RuV (P4/mmm) by r2SCAN meta-GGA => density ρ 9.477 g/cm3, ⟨dNN⟩ 2.586 Å, lattice parameter a 2.981 Å, lattice constant c 2.997 Å, average distance from the Ru site to its 12 nearest neighbors 2.718 Å [experiment: a = 2.96, c = 3.09 Å (diffraction)]
ordered CrBr3.5Cl0.5 (Cm) by r²SCAN+rVV10 => density ρ 4.216 g/cm3, ⟨dNN⟩ 2.444 Å, lattice parameter a 12.42 Å, b-axis lattice constant 7.043 Å, lattice constant c 8.605 Å, β angle of the conventional unit cell 133.0 °
O3SrTi (R-3c) by r2SCAN meta-GGA => density ρ 5.11 g/cm3 [experiment: O3SrTi (isometric, Pm-3m): density = 5.13 g/cm³ (single crystal)]
GaIn2La8 (Immm) by r2SCAN meta-GGA => density ρ 6.51 g/cm3
Al4N5Y (Pca21) by r2SCAN meta-GGA => density ρ 3.87 g/cm3, E_compound − E_competing phases 39 meV per atom, cohesive energy per atom 5.90 eV/atom
O5RuY2 (P21/c) by r²SCAN+rVV10 => density ρ 6.00 g/cm3, E_compound − E_competing phases 52 meV per atom, cohesive energy per atom 6.60 eV/atom
ordered Hg0.25Zn0.75Te (Pmn21) by r²SCAN+rVV10 => density ρ 6.36 g/cm3, E_compound − E_competing phases 9 meV per atom, cohesive energy per atom 2.39 eV/atom
amorphous La0.61Al0.39O1.39N0.073 by r²SCAN+rVV10 (remark: a learned potential made the glass) => density ρ 5.33 g/cm3
Ca2CuIrO6 (C2/m) by r²SCAN+U => density ρ 6.07 g/cm3, ΔHf (incl. SOC) -1.892 eV/atom
amorphous Ge14As20Se66 (at.%) by r²SCAN+rVV10 (remark: a learned potential made the glass) => density ρ 4.21 g/cm3
HfN5Sc4 (R-3m) by r2SCAN meta-GGA => density ρ 6.23 g/cm3, E_compound − E_competing phases 22 meV per atom, cohesive energy per atom 6.81 eV/atom, total density of states (TDOS) at EF 0.13 per eV per atom
GaGeSr (P63/mmc) by r2SCAN meta-GGA => density ρ 5.12 g/cm3, E_compound − E_competing phases -11 meV per atom, cohesive energy per atom 3.47 eV/atom, total density of states (TDOS) at EF 0.34 per eV per atom
AgMnAs2O7 (C2) by r²SCAN+U => density ρ 5.10 g/cm3
LiPTc (P4/nmm) by r2SCAN meta-GGA => density ρ 4.88 g/cm3, E_compound − E_competing phases 51 meV per atom, cohesive energy per atom 4.36 eV/atom, total density of states (TDOS) at EF 0.44 per eV per atom
D019 Mg3Y by r2SCAN meta-GGA => density ρ 2.692 g/cm3, ⟨dNN⟩ 3.202 Å, lattice parameter a 6.688 Å, lattice constant c 5.154 Å, average distance from the Y site to its 12 nearest neighbors 3.300 Å
amorphous (SnO2)0.42(MgO)0.3(ZrO2)0.2(ZnO)0.08 by r²SCAN+rVV10 (remark: a learned potential made the glass) => density ρ 5.458 g/cm3, Young's modulus 126.417 GPa, average cation coordination number 5.590, mean bond length 2.071 Å, formation energy E_f -2.445 eV/atom
Be5CdF24K9Na3 (R3) by r²SCAN+rVV10 => density ρ 2.91 g/cm3, cohesive energy per atom 4.49 eV/atom
Al2Co4MnSc (P4/mmm) by DFT (PBEsol) => density ρ 6.77 g/cm3, E_compound − E_competing phases 37 meV per atom, total density of states (TDOS) at EF 0.37 per eV per atom
FeSn (P6/mmm) by DFT (PBEsol) => density ρ 8.463 g/cm3, ⟨dNN⟩ 2.621 Å, lattice parameter a 5.209 Å, lattice constant c 4.372 Å, average distance from the Sn site to its 6 nearest neighbors 2.637 Å [experiment: a = 5.3, c = 4.45 Å (β, CoSn type (B35))]
ordered Ge0.5Sn0.5Se (P4/mmm) by r2SCAN meta-GGA => density ρ 5.844 g/cm3, ⟨dNN⟩ 2.916 Å, lattice parameter a 4.125 Å, lattice constant c 5.832 Å, average distance from the Ge site to its 6 nearest neighbors 2.917 Å
ordered YOI0.25Br0.75 (Cm) by r²SCAN+D3(BJ) => density ρ 5.019 g/cm3, ⟨dNN⟩ 2.498 Å, lattice parameter a 20.50 Å, b-axis lattice constant 3.843 Å, lattice constant c 6.641 Å, β angle of the conventional unit cell 96.05 °
amorphous Ti70Nb30 oxide by r²SCAN+rVV10 (remark: a learned potential made the glass) => density ρ 4.046 g/cm3, Young's modulus 99.9 GPa, average cation coordination number 5.55, mean bond length 1.943 Å, formation energy E_f -3.13 eV/atom
O4Zn2Zr (Pc) by r2SCAN meta-GGA => density ρ 5.84 g/cm3, E_compound − E_competing phases 42 meV per atom, cohesive energy per atom 5.35 eV/atom
BaCe2FeS5 (I4/mcm) by r2SCAN meta-GGA => density ρ 4.94 g/cm3
amorphous Hf54Al46 oxynitride with 44% N by r²SCAN+rVV10 (remark: a learned potential made the glass) => density ρ 7.351 g/cm3, Young's modulus 166.352 GPa, average cation coordination number 5.150, mean bond length 2.021 Å, formation energy E_f -2.578 eV/atom
amorphous Si0.85B0.08Zr0.07O1.042N0.612 by r²SCAN+rVV10 (remark: a learned potential made the glass) => density ρ 2.711 g/cm3, Young's modulus 109.765 GPa, average cation coordination number 3.991, mean bond length 1.700 Å, formation energy E_f -2.176 eV/atom
Cu6Si11V12 (C2/c), without spin polarization by r2SCAN meta-GGA => density ρ 5.93 g/cm3, cohesive energy per atom 4.93 eV/atom, total density of states (TDOS) at EF 0.617 per eV per atom
CaNdNi6 (R3m) by r2SCAN meta-GGA => density ρ 7.69 g/cm3, E_compound − E_competing phases 26 meV per atom, total density of states (TDOS) at EF 0.61 per eV per atom
Ca2CuGaNi3Si (P3m1) by r2SCAN meta-GGA => density ρ 4.950 g/cm3, ⟨dNN⟩ 2.475 Å, lattice parameter a 4.046 Å, lattice constant c 9.882 Å, average distance from the Ga site to its 6 nearest neighbors 2.364 Å
LiZn2ScO4 (I-4) by HSE06 hybrid DFT => density ρ 4.219 g/cm3, ⟨dNN⟩ 1.987 Å
F3Y (P63cm) by r2SCAN meta-GGA => density ρ 5.28 g/cm3 [experiment: F3Y (Pnma): density = 5.069 g/cm³]
CdN2W (P63/mmc) by r2SCAN meta-GGA => density ρ 10.66 g/cm3, E_compound − E_competing phases 142 meV per atom, cohesive energy per atom 4.86 eV/atom, total density of states (TDOS) at EF 0.23 per eV per atom